Compound & Symmetry & System & measured & Method & Remark & Result \\
\hline
InGeSb & P6_3mc, #186 & - & - & OFR2 & - & DOS within ~0.2 eV of E_F 0.425 states/eV per atom \\
rock salt MgS & - & - & volume 17.61 Å³/atom (diffraction) & SCAN & - & atomic volume 17.4 Å³/atom \\
monoclinic ZrO2 & P21/c & Ca on Zr's site next to La on Zr's site & - & r2SCAN meta-GGA & the host may rearrange around Ca_Zr–La_Zr(-1) & metastable ε(-/2-) − E_v 1.20 eV \\
amorphous Ta58Si25Hf17 oxide & - & - & - & r2SCAN+rVV10 & a learned potential made the glass; this method failed its lab check; its conductivities tend to be low & Allen–Feldman thermal conductivity κ_AF at T = 100 K 0.322 W/mK; Allen–Feldman thermal conductivity κ_AF at T = 150 K 0.423 W/mK; Allen–Feldman thermal conductivity κ_AF at T = 200 K 0.496 W/mK; Allen–Feldman thermal conductivity κ_AF at T = 250 K 0.552 W/mK; Allen–Feldman thermal conductivity κ_AF at T = 400 K 0.652 W/mK; Allen–Feldman thermal conductivity κ_AF at T = 500 K 0.688 W/mK \\
LiSrPuO5 & C2/c, #15 & - & - & r2SCAN meta-GGA & - & energy above the convex hull 22 meV/atom; atomisation energy per atom 5.27 eV/atom; ρ 5.85 g/cm^3; ΔE_f with SOC -2.744 eV/atom \\
La2NiRh3 & R-3m & no spin & - & r2SCAN meta-GGA & - & formation energy per atom -0.65 eV/atom \\
Ca3Ir2B & C2/c, #15 & - & - & r2SCAN meta-GGA & - & ε_2 at 3 eV excluding the intraband (Drude) term 8.3; ε_2 at 5 eV excluding the intraband (Drude) term 5.1 \\
C6H7NS & Pc, #7 & - & - & r2SCAN+rVV10 & - & K_0 15 GPa \\
aragonite-type SrCO3 & - & N on the O site (NO), Wyckoff position 4c at (0.1, 0.25, 0.59), growth conditions giving the defect its lowest formation energy & - & r2SCAN with HSE06 band edges & further charges may be stable & energy of defect formation with the Fermi level at the gap centre 2.15 eV \\
MnSc2SnO6 & R3, #146 & - & - & r2SCAN+U and HSE06 & - & stiffness matrix element C11 297 GPa; stiffness matrix element C12 151 GPa; stiffness matrix element C13 113 GPa; stiffness matrix element C33 243 GPa; stiffness matrix element C44 71.3 GPa; stiffness matrix element C14 10.3 GPa \\
Cs5GaBr6 & C2/m & - & - & r2SCAN+rVV10 & - & atomic volume 43.8 Å³/atom \\
HfSnS3 & Pnma, #62 & - & - & r2SCAN+rVV10 & - & m_h* (∥ a) 0.52 m_e; b-axis hole effective mass 0.80 m_e; m*_h,∥c 1.2 m_e \\
MoAlGe & P3_212, #153 & using the MoSiGe cell parameters & - & r2SCAN+rVV10 & - & theoretical E_gap 0.00 eV \\
NaAlTe2 & I-42d, #122 & - & - & HSE06+D3 & - & net magnetic moment μ 0.00 Bohr magnetons per atom \\
MgPt2Si2 & C2/m, #12 & - & - & DFT (PBEsol) & - & K_0 147 GPa \\
A-site-ordered perovskite CaCu3Ti4O12 & - & - & - & r2SCAN meta-GGA & - & titanium electric field gradient (EFG) asymmetry parameter 0.00; magnitude of e²qQ/h at the Ti site 4.27 MHz; highest nuclear quadrupole resonance frequency of titanium 0.916 MHz; oxygen electric field gradient (V_zz) 3.42 ×10²¹ V/m²; oxygen electric field gradient (EFG) asymmetry parameter 0.93; magnitude of e²qQ/h at the O site 2.11 MHz \\